First-principles data

With r²SCAN+rVV10, we obtain for C4H18B10N2 [C2/c] an elastic modulus c44 of 7.5 GPa, an elastic modulus c55 of 9.7 GPa, an elastic modulus c66 of 8.8 GPa, an elastic modulus c15 of 0.4 GPa, an elastic modulus c25 of 0.4 GPa and an elastic modulus c35 of 5.8 GPa.

Calculations on the Zn(Al)-Zn(Al) associate in alpha-Al2O3 [R-3c] with HSE yield an association energy (isolated defects minus complex) for Fermi energy at the valence band edge of -0.10 eV, an association energy (isolated defects minus complex) for Fermi energy at mid-gap of -0.46 eV, an association energy (isolated defects minus complex) for Fermi energy at the conduction band edge of -0.46 eV and an association energy (isolated defects minus complex) for neutral pair from neutral constituents of 0.24 eV.

With r²SCAN+rVV10, we obtain for I4/mcm Ta5Si3(110) on Fm-3m Ni(110) an ideal work of separation of 5.51 J/m², a shortest interatomic distance across the interface of 2.24 Å and a work function of Ta5Si3 minus that of Ni of -0.26 eV.

With r²SCAN, we obtain for Na2PaNpN4 [P2/m] a formation energy of -1.27 eV/atom.

With r²SCAN shifted to the HSE06 gap + SOC, we obtain for TlInI2 [Amm2] a computed absorption edge offset above E_g of 0.30 eV, a lowest photon energy with direct absorption coefficient α_dir ≥ 10 μm⁻¹ of 2.38 eV, a 589 nm absorption coefficient due to k-conserving transitions of 3.7 per μm and an ideal solar cell efficiency η (thickness L = 0.5 μm, direct absorption) of 22.1 %.

With r²SCAN, we obtain for Pt2As [P63/mmc] a mean Bader atomic volume of platinum of 18.4 Å³ and a mean Bader atomic volume of arsenic of 14.4 Å³.

With r²SCAN+rVV10, we obtain for monoclinic ZrS3(001) with a rhombohedral Bi4Se3(0001) overlayer (remark: this method failed a lab check: work of separation) an ideal work of separation of 0.34 J/m².

With r²SCAN, we obtain for LaMgAl4 [P6/mmm] an abs(C_Q) for Mg of 2.40 MHz, a position of the highest-frequency peak in the magnesium NQR spectrum of 0.719 MHz, a zz component of the Al electric-field-gradient tensor in its principal axis system of 1.10 ×10²¹ V/m², an asymmetry parameter of the electric field gradient at Al of 0.00, an abs(C_Q) for Al of 3.90 MHz and a position of the highest-frequency peak in the aluminum NQR spectrum of 1.17 MHz.

Calculations on Ba4Ag2PbBi2Te6 [R-3m] with r²SCAN+rVV10 yield a mean atomic volume of 37.7 Å³/atom.

Calculations on Cs2SCl4 [I4/mmm] with r²SCAN+rVV10 yield a mean atomic volume of 35.7 Å³/atom.

Calculations on CaAsN [P21/m] with HSE (remark: without LO-TO splitting) yield a highest Γ-point phonon frequency of 772 cm^-1.

Calculations on SrAg6Ga2 [P4/mmm] with r²SCAN yield a NN Ga–Ga separation of 2.58 Å, a nearest-neighbour Ag–Ga distance of 2.63 Å, a NN Ag–Ag separation of 2.86 Å and a nearest-neighbour Sr–Ga distance of 3.40 Å.

With GGA-PBEsol, we obtain for TiCo4Al3 [I4/mmm] a mean atomic volume of 11.6 Å³/atom.

Calculations on Ca2Pd4AlSi3 [P-4m2] with r²SCAN yield an ε_2^inter(0.5 eV) of 83, an ε_2^inter(0.75 eV) of 56, an ε_2^inter(1 eV) of 28, an ε_2^inter(1.25 eV) of 21, an ε_2^inter(1.5 eV) of 16 and an ε_2^inter(2 eV) of 10.

With r²SCAN-L, we obtain for Y3Ru2Au [P4/mmm] a mean atomic volume of 20.9 Å³/atom.

With r²SCAN, we obtain for CaPtP [I41md] a wavelength of the dip in R(λ) of 670 nm and a reflectivity at the dip of 38 %.

In experiments on unstrained H4MnAs3NS6 (R3), the volume is 17.63 Å³/atom (93 K, diffraction). Calculations on H4MnAs3NS6 [R3] (+2.25% biaxial strain parallel to (0001)) with r²SCAN+rVV10 yield a mean atomic volume of 18.2 Å³/atom.

As measured, LuScO3 (cubic sesquioxide, Ia-3) has a thermal conductivity of 3.9 W/(m K) (single crystal, undoped). Calculations on LuScO3 [R-3] (temperature: 300) with Boltzmann equation in PET-MAD, on a structure that the potential relaxed and DFT didn't yield a wave-like tunneling fraction of κ_L at 300 K from the Boltzmann transport equation with a machine learning potential of 3.43 %, a four-phonon scattering rate normalized to the total rate for heat-carrying phonons at 300 K (BTE with MLP force constants) of 3.4 %, a MFP below which phonons contribute 50% of κ_lat at 300 K (ML potential, BTE) of 92.2 nm, an a-axis lattice thermal conductivity at 300 K (BTE, machine-learned potential) of 9.02 W m⁻¹ K⁻¹, a lattice thermal conductivity κ_b at 300 K from BTE calculations with an ML potential of 9.02 W m⁻¹ K⁻¹ and a c-axis lattice thermal conductivity at 300 K from the Boltzmann transport equation with a machine-learned potential of 9.66 W m⁻¹ K⁻¹.

Calculations on YScNiCu [F-43m] with r²SCAN yield an Y 4d PDOS per atom integrated over occupied states of 2.5, an occupied Y 4d band centre relative to E_F of -2.18 eV, a Sc 3d PDOS per atom integrated over occupied states of 1.8, an occupied Sc 3d band centre relative to E_F of -1.87 eV, a Ni 3d PDOS per atom integrated over occupied states of 8.9 and an occupied Ni 3d band centre relative to E_F of -1.86 eV.

With r²SCAN, we obtain for LaCuAl [P21/c] an ε_2^inter(3 eV) of 11 and an ε_2^inter(5 eV) of 6.9.

With r²SCAN, we obtain for ordered BaZr0.5Ti0.5N2 [P4mm] a powder SHG coefficient of 22.8 pm/V, a maximum second-order NLO coefficient d for co-polarized fundamental and SH waves of 27.4 pm/V and a Miller's delta of 0.097 pm/V.

With r²SCAN, we obtain for the Mössbauer signal from 119Sn nuclei in YPt2Sn [P63/mmc] a chemical isomer shift of tin relative to SnO2 or CaSnO3 of 1.49 mm/s, a quadrupole splitting ΔE_Q of Sn of -1.39 mm/s, a zz component of the Sn electric-field-gradient tensor in its principal axis system of 16.8 ×10²¹ V/m² and an asymmetry parameter of the electric field gradient at Sn of 0.00.

Calculations on Nd4Cu(TeO3)5Cl3 [C2] with r²SCAN yield a VB1–VB2 splitting of 0.00 eV.

With r²SCAN+rVV10, we obtain for Ba5IrSb2 [Pnma] a N(E_F) of 0.19 per eV per atom.

Calculations on the (010) surface plane of Cs2HgI4 [P21/m] (outermost layer I, subsurface Cs2HgI2, from the bulk band edges) with r²SCAN+rVV10 yield a surface ionisation energy of 6.01 eV.

With r²SCAN, we obtain for CaLaSn4 [Cmcm] a density of states at the Fermi energy including spin-orbit interaction of 0.52 per eV per atom.

With r²SCAN, we obtain for Ti6FeNi [I4/mmm] a net spin moment of 0.00 Bohr magnetons per atom.

With r²SCAN, we obtain for ZnGeAsP [R3m] a vibrational contribution to the free energy at 50 K of 37 meV atom⁻¹, a vibrational contribution to the free energy at 100 K of 34 meV atom⁻¹, a vibrational contribution to the free energy at 200 K of 17 meV atom⁻¹, a vibrational contribution to the free energy at 298 K of -10 meV atom⁻¹, a vibrational contribution to the free energy at 600 K of -135 meV atom⁻¹ and a vibrational contribution to the free energy at 1000 K of -359 meV atom⁻¹.

Calculations on C5H5NICl [P21/m] with HSE yield a computed bandgap of 3.06 eV.

With r²SCAN, we obtain for Y2Pt3Si5 [Ibam] a computed bandgap of 0.00 eV.

With r²SCAN+rVV10, we obtain for Mg2Sn2Bi [P21/m] a density of states at the Fermi energy including spin-orbit interaction of 0.39 per eV per atom.

Calculations on Cd2Be3S3Se2 [Imm2] with GGA-PBEsol yield a lowest ω_opt(Γ) (< 0 if imaginary) of 43.12 cm^-1.